First-principles data

r2SCAN meta-GGA run on orthorhombic Sc2MnC3 (Pbam) finished: nearest neighbours (C–C) = 1.43 Å, nearest neighbours (Mn–C) = 2.02 Å, nearest neighbours (Sc–C) = 2.20 Å
r²SCAN+rVV10 run on monoclinic BaAgNbS4 (P21/m) finished: field gradient Vzz (Ag) = -8.63 ×10²¹ V/m², field gradient's asymmetry (Ag) = 0.58, field gradient Vzz (Ba) = -7.50 ×10²¹ V/m², field gradient's asymmetry (Ba) = 0.44, quadrupole coupling size (Ba) = 42.8 MHz, highest NQR line (Ba) = 22.1 MHz
r2SCAN meta-GGA run on rhombohedral Na4Rh3IrS8 (R-3m) finished: nearest neighbours (Ir–S) = 2.40 Å, nearest neighbours (Rh–S) = 2.40 Å, nearest neighbours (Na–S) = 2.84 Å
r2SCAN meta-GGA run on monoclinic Ba4AgN (P21/c) finished: states at the Fermi level per eV per atom of its element (Ba 5d) = 0.57, states at the Fermi level per eV per atom of its element (Ag 4d) = 0.014, states at the Fermi level per eV per atom of its element (N 2p) = 0.10
r²SCAN+U run on monoclinic K2NiCl2F2 (C2/m) finished: electron mass (along b) = 2.4 m_e, electron mass (along c) = 8.6 m_e
r2SCAN meta-GGA run on tetragonal Sc2Au2Sn (P4/mbm) finished: highest mode slope = 4.8 cm-1/GPa, highest mode Gruneisen parameter = 2.02, least Gruneisen parameter of modes from 50 cm-1 = 1.3, bulk modulus = 104 GPa
r2SCAN meta-GGA run on orthorhombic CaIrGe2 (Immm) finished: unscreened plasma energy of free electrons = 3.32 eV, least unscreened plasma energy over polarisations = 1.66 eV, lowest plasmon = 16.78 eV, plasmonic quality −ε1/ε2 at 633 nm = 0.13, sunlight absorbed by an opaque piece = 46 %, daylight through a 10 nm film = 35 %
r²SCAN with the coupling to phonons run on monoclinic NiPd3Si4 (P21/m) finished: Sommerfeld coefficient γ in r2SCAN = 6.65 mJ/(mol K²)
DFT-LDA run on cubic La3AlS (Pm-3m) finished: Poisson's ratio (Hill average) = 0.299, longitudinal speed of sound in a polycrystal = 4.369 km/s, transverse speed of sound in a polycrystal = 2.339 km/s, elastic Debye temperature = 247.5 K
DFT (PBEsol) run on scheelite-type LuVO4, uniaxial strain ε = +2.4% along [100] finished: calculated smallest direct gap = 2.425 eV [experiment: unstrained LuVO4 (I41/amd): band gap 3.76 eV (optical absorption)]
vdW-DF-C09 run on tetragonal Pt2ZnGa2 (P4/mbm), (100)-oriented surface, 6.9 Å slab finished: work function = 4.62 eV
r2SCAN meta-GGA run on rhombohedral FeCu4 (R-3m) finished: nearest neighbours (Cu–Cu) = 2.53 Å, nearest neighbours (Fe–Fe) = 2.53 Å
r²SCAN+rVV10 and r²SCAN run on MgZnTe2 (Cm) finished: elastic constant (C44) = 15.4 GPa, elastic constant (C55) = 19.2 GPa, elastic constant (C66) = 14.7 GPa, elastic constant (C15) = 6.3 GPa, elastic constant (C25) = -2.6 GPa, elastic constant (C35) = -1.3 GPa
HSE06 hybrid DFT run on orthorhombic Sr3AlP3 (Cmce), O dopant on a P site (O_P), crystallographic site 8f, atomic coordinates (0, 0.21, 0.4) (remark: further charges may be stable) finished: transition level above valence band (+1/-1) = 1.76 eV, transition level below conduction band (+1/-1) = 0.04 eV
r²SCAN with HSE06 band edges run on tetragonal Ag2CdO4 (I41/a), H interstitial defect (H_i) (remark: further charges may be stable) finished: unpaired electrons (charge +1) = 0.00, unpaired electrons (charge 0) = 1
r2SCAN meta-GGA run on interface between Dy2Zn2O5 and GaN (remark: a learned potential made the glass) finished: insulator density = 7.288 g/cm³, insulator's optical permittivity = 3.955
r2SCAN meta-GGA run on orthorhombic Zr5Al2Te2 (Cmce) finished: states at the Fermi level per eV per atom of its element (Zr 4d) = 0.65, states at the Fermi level per eV per atom of its element (Al 3p) = 0.072, states at the Fermi level per eV per atom of its element (Te 5s) = 0.005, states at the Fermi level per eV per atom of its element (Te 5p) = 0.082
r2SCAN meta-GGA run on RbKLi2Se2 (P4mm), +3% biaxial strain in the (110) plane finished: calculated band gap = 2.76 eV
r2SCAN meta-GGA run on cubic WMn5 (F-43m) finished: electrons per atom (filled shells, W 5d) = 5.2, band centre from the Fermi level (filled shells, W 5d) = -2.58 eV, electrons per atom (filled shells, Mn 3d) = 5.8, band centre from the Fermi level (filled shells, Mn 3d) = -2.54 eV
r²SCAN+rVV10 run on trigonal Ag2NpSe3 (P31m) finished: energy of formation = -0.83 eV per atom
HSE06 hybrid DFT run on BiCuP2Se6 (R-3) finished: calculated band gap = 1.74 eV [experiment: BiCuP2Se6 (P-31c): band gap 1.2 eV (powder, 295 K, diffuse reflectance)]
r2SCAN meta-GGA run on spinel MgCo2O4, (311)-oriented surface, NM calculation (remark: may be polar) finished: surface energy = 2.30 J/m²
r2SCAN meta-GGA run on Nb2Mo (I4/mmm), (001) surface, 9.7 Å film finished: work function = 3.77 eV
r2SCAN meta-GGA run on cubic BeO (Fm-3m) finished: volume = 5.9 Å³ per atom [experiment: BeO (P63mc): volume 6.90 Å³/atom (diffraction)]